r2SCAN gives ZnGa2S4 (P-42m) (at 300 K) a cubic forces at classical thermal displacements percent of harmonic of 17, a four phonon percent of heat carrying phonons scattering of 7 and a tunnelling percent of conductivity of 0.00.
r2SCAN predicts that Ca2Pt7AlAs3 (I-4m2) has an interband ε2 (0.5 eV) of 39, an interband ε2 (0.75 eV) of 34, an interband ε2 (1 eV) of 37, an interband ε2 (1.25 eV) of 36, an interband ε2 (1.5 eV) of 30 and an interband ε2 (2 eV) of 22.
r2SCAN gives NiCd (Fd-3m) a shear modulus of 42.3 GPa, a Young's modulus of 112 GPa, a Poisson ratio of 0.32, a density of 9.33 g/cm³, a hydrostatic bulk modulus of 106 GPa and a universal anisotropy index of 0.08.
r2SCAN predicts that CaFe2P2 (I4/mmm, tetragonal) has an interband ε2 (0.5 eV) of 30, an interband ε2 (0.75 eV) of 27, an interband ε2 (1 eV) of 20, an interband ε2 (1.25 eV) of 20, an interband ε2 (1.5 eV) of 24 and an interband ε2 (2 eV) of 21.
r2SCAN predicts that Li4HgAs2 (R-3m) has a mean Bader charge (Li) of 0.87 e, a mean Bader charge (Hg) of -0.10 e and a mean Bader charge (As) of -1.69 e.
r2SCAN with HSE06 band edges predicts that the neodymium vacancy (VNd) in RbNdMo2O8 (Pbcn, orthorhombic) (remark: further charges may be stable) has a unpaired electrons outside 4f shells (charge +1) of 2, a unpaired electrons outside 4f shells (charge 0) of 1, a unpaired electrons outside 4f shells (charge -1) of 0.00, a unpaired electrons outside 4f shells (charge -2) of 1 and a unpaired electrons outside 4f shells (charge -3) of 0.00.
MACE-MPA-0 (machine-learned potential) gives Ir4NiAu (P4/mmm, tetragonal) a lowest optical phonon at the zone centre (negative if imaginary) of 50.38 cm⁻¹.
HSE06+D3(BJ) predicts that CdI2-type SiS2 (P-3m1) (+0.75% uniaxial strain along [11-20]) (remark: without LO-TO splitting) has a top optical phonon of 597 cm-1. As measured, unstrained SiS2 (bulk chain structure of edge-sharing tetrahedra, Ibam) has a highest zone-centre phonon of 630 cm⁻¹ (Raman).
r2SCAN gives La2Mg2Al15 (R-3m, rhombohedral) a phonon-limited resistivity at 300 K along the best direction in r2SCAN, with any correction for spin-orbit coupling of 17.04 μΩ cm and a product of density and phonon-limited resistivity at 300 K of 79.5 μΩ cm g/cm³.
r2SCAN+rVV10 with HSE06 band edges predicts that the gallium vacancy (VGa) in Cu2InGaTe2Se2 (C2, monoclinic) (remark: further charges may be stable) has a transition level above valence band (-1/-2) of 0.32 eV and a transition level below conduction band (-1/-2) of 0.66 eV.
r2SCAN gives the (100) MnFe5Ni6 surface (C2/m, monoclinic) (film thickness 12.2 Å) (remark: doubtful: this method may have relaxed the cell to another structure than the given one) a net moment of 1.93 μB/atom.
HSE06 gives Ba2Cu2SbAs (P-6m2, hexagonal) a theoretical band gap with spin-orbit coupling of 0.00 eV.
HSE06 predicts that Na3NbO4 (C2/m, monoclinic) has a theoretical least direct gap of 5.65 eV and a theoretical band gap with spin-orbit coupling of 5.62 eV.
r2SCAN predicts that Heusler Ru2NbAl has a plasma frequency of 0.90 eV, a rms Fermi velocity of 3.58 ×10⁵ m/s and a resistivity times mean free path of 223 ×10⁻¹⁶ Ω m².
r2SCAN+U gives CsNiO2 (C2/m, monoclinic) a theoretical band gap of 1.88 eV.
r2SCAN+rVV10 gives the (110) spinel CdSc2Se4 surface (a half-occupied layer of Sc termination above Se) a filled surface states above valence top of 0.24 eV and a tensile surface stress averaged over directions of 0.0 N/m.
r2SCAN+rVV10 predicts that CaSnSb (Cmcm, orthorhombic) has a unscreened plasma energy of free electrons of 5.76 eV, a least unscreened plasma energy over polarisations of 5.18 eV, a lowest plasmon of 13.79 eV, a plasmonic quality −ε1/ε2 at 633 nm of 0.56, a sunlight absorbed by an opaque piece of 30 % and a daylight through a 10 nm film of 24 %.
r2SCAN+rVV10 shifted to the HSE06 gap gives Tl2Se3 (C2/c, monoclinic) a theoretical onset above band gap of 0.33 eV, an onset of direct absorption at 10 per μm of 1.88 eV, a direct absorption at 589 nm of 22 per μm and an efficiency of an ideal solar cell 0.5 μm thick by direct absorption of 23.6 %.
r2SCAN predicts that hexagonal BaH2 (remark: has imaginary modes) has a most imaginary phonon frequency of -128 cm-1, a highest phonon frequency of 1079 cm-1 and a highest longitudinal phonon frequency at gamma of 1079 cm-1.
HSE06 + SOC gives Hg2ZnSe3 (Cc, monoclinic) a undoped Seebeck coefficient with scattering by density of states (300 K) of -764 μV/K, a undoped Seebeck coefficient with scattering by density of states (600 K) of -362 μV/K and a undoped Seebeck coefficient with scattering by density of states (900 K) of -231 μV/K.
r2SCAN gives AmTiSbO6 (P312, trigonal) an effective density of valence states at 300 K of 2.8e+20 per cm³, a distance to the next valence band of its spin of 0.00 eV and a distance to the valence top of the other spin of 2.16 eV.
r2SCAN gives the (10-11) TaCo3 surface (R-3m, rhombohedral) (2 Co termination above 2 Co and Co and, on the other side, 2 Co termination above Co) a mean surface energy of 2.71 J/m² and a mean tensile surface stress averaged over directions of 1.9 N/m.
r2SCAN with HSE06 band edges gives the oxygen vacancy (VO) in pyrochlore Lu2Sn2O7 (Wyckoff site 48f, x = 0.41, y = 0.12, z = 0.12) (remark: further charges may be stable) a transition level above valence band (+2/0) of 2.44 eV and a transition level below conduction band (+2/0) of 1.98 eV.
r2SCAN+rVV10 gives TiAl (110) [P4/mmm] on AlP (110) [F-43m] (remark: this method failed a lab check: work of separation) a work of separation of 1.79 J/m².